DFT results

## Fr1 I2 K1 (space group R-3m)
r2SCAN+rVV10 results
electron DOS mass m_de: 0.33 m_e
N_c at 300 K: 4.8e+18 per cm³
energy separation to the next conduction band: 1.62 eV
hole mass: 2.7 m_e
hole density-of-states effective mass: 3.6 m_e
VB effective density of states at 300 K: 1.7e+20 per cm³

## Cd1 O24 P6 Zr4 (space group R-3), n-type conduction
r2SCAN + spin-orbit coupling results
remark: The electrons are so heavy that they may hop rather than move in bands, which the calculation assumes
S at carrier concentration 1e+18 cm⁻³ and T = 900 K: -769 μV K⁻¹
S at carrier concentration 1e+19 cm⁻³ and T = 900 K: -570 μV K⁻¹
S at carrier concentration 1e+20 cm⁻³ and T = 900 K: -372 μV K⁻¹
S at carrier concentration 1e+21 cm⁻³ and T = 900 K: -179 μV K⁻¹

## Ga2 Mg9 Zn1 (space group P4/mmm)
DFT (r2SCAN) results
intraband plasma frequency: 7.19 eV
root mean square (RMS) electron velocity on the Fermi surface: 10.5 ×10⁵ m/s
resistivity–mean free path product (ρλ): 10.3 ×10⁻¹⁶ Ω m²
lowest free-carrier plasma energy: 6.86 eV
max. plasma freq.: 7.35 eV
best-axis ρλ: 9.89 ×10⁻¹⁶ Ω m²

## Co1 Ge1 Ni1 O4 (space group Imma)
r2SCAN+U results
modulus of rigidity: 84.4 GPa
elastic modulus (E): 222 GPa
Poisson's ratio: 0.32
ρ_calc: 5.93 g/cm^3
bulk modulus of elasticity: 202 GPa
A_U: 0.05

## C8H16Au2N8Zn (space group C2/m)
r2SCAN + spin-orbit coupling results
intrinsic σ/τ along the most conductive axis at 900 K: 0.00032 ×10¹⁸ per Ω m s
σ/τ (no doping, second principal direction, T = 900 K): 4.1e-06 ×10¹⁸ per Ω m s
undoped σ/τ along the least conducting axis at 900 K: 2.4e-06 ×10¹⁸ per Ω m s

## Ag1 Te2 Zr6 (space group P-62m)
DFT (r2SCAN) results
real relative permittivity (n² − k²) at 633 nm: 1.2
imaginary relative permittivity (2nk) at 633 nm: 21

## Pd6InBi2, (10-10) film, about 13 Å thick (on the ordered crystal's own axes)
DFT-PBEsol results
computed E_gap: 0.00 eV

## La2 Mg1 O6 Rh1 (space group P-1)
DFT (r2SCAN) results
mean atomic volume: 12.2 Å3/atom
lab value: La2 Mg1 O6 Rh1 (P21/c): volume = 12.37 Å³/atom (diffraction)

## Al1 Cu2 S3 (space group Cc), Pb(Al) center, site fraction 1/6
DFT-PBEsol results
density of states N(E) averaged over approximately E_F ± 0.4 eV: 0.459 states/eV per atom

## Sr3Ce2ZrN6 (space group C2/m)
DFT (r2SCAN) results
effective mass of electrons at an angle of 14° to [101]: 0.63 m_e
electron mass parallel to the b-axis: 0.73 m_e
effective mass of electrons at an angle of 15° to [10−1]: 0.82 m_e

## La4 Pd1 Pt3 (space group Pmm2)
DFT (r2SCAN) results
electric field gradient V_zz at Pd: 6.11 ×10²¹ V/m²
palladium electric field gradient (EFG) asymmetry parameter: 0.19
size of the Pd NMR quadrupolar coupling C_Q: 97.5 MHz
highest ν_NQR(Pd): 29.1 MHz

## CaZnIn4, (110) film, about 13 Å thick (on the ordered crystal's own axes), with Sr for the outermost Ca
hybrid DFT (HSE06) results
work function Φ: 3.37 eV

## Au1 Cs4 O2 Rb1 S1 (space group P4/mmm)
DFT (r2SCAN) results
ρ_calc: 4.511 g/cm^3
average nearest-neighbour interatomic distance: 2.697 Å
cell parameter a: 5.876 Å
unit-cell edge length c: 9.361 Å
⟨d⟩ from the S site to its 12 NNs: 3.888 Å

## Mg1 S2 Te2 Zn3 (space group C2), +1.6% [100] uniaxial strain
HISS results
frequency of the lowest Γ-point optical mode (negative values denote imaginary frequencies): 72.79 1/cm

## Al1 C3 Y3 (space group Pmma)
HSE06 + spin-orbit coupling results
undoped Seebeck coefficient at 300 K: 0 μV K⁻¹
undoped Seebeck coefficient at 600 K: -1 μV K⁻¹
undoped Seebeck coefficient at 900 K: -3 μV K⁻¹

## O3 Pd1 Rh1 (space group Cmmm)
DFT (r2SCAN) results
NN Pd–O separation: 1.93 Å
NN Rh–O separation: 1.96 Å